When GaBiAl2O6 (space group R3) (2 + 2 superlattice) is calculated with DFT-HSE06, the mean atomic volume is 10 A^3/atom. When ordered BeS0.5Se0.5 (space group I-42d) (under 8 GPa) is calculated with DFT-PBEsol, the mean atomic volume is 14 A^3/atom. When CsBiO2 (space group C2/c) is calculated with r2SCAN+rVV10, the mean atomic volume is 23 A^3/atom. We ran DFT (LDA) on YTi2Ge2 (space group I4/mmm) and found that its mean atomic volume is 18 A^3/atom. When NaAlSe2 (space group R-3m) is calculated with SCAN, the mean atomic volume is 21 A^3/atom. In experiments on NaAlSe2 (C2/c), the volume is 24.88 Å³/atom (diffraction). We ran r2SCAN+rVV10 on C7H7AsO4 (space group P21/c) and found that its mean atomic volume is 10 A^3/atom. We ran PET-MAD-S 1.6 (machine-learned potential) on Mg4P2ClI (space group R-3m) and found that its mean atomic volume is 22 A^3/atom. We ran DFT-r2SCAN on CaCoCrWSe6 (space group P1) and found that its mean atomic volume is 23 A^3/atom.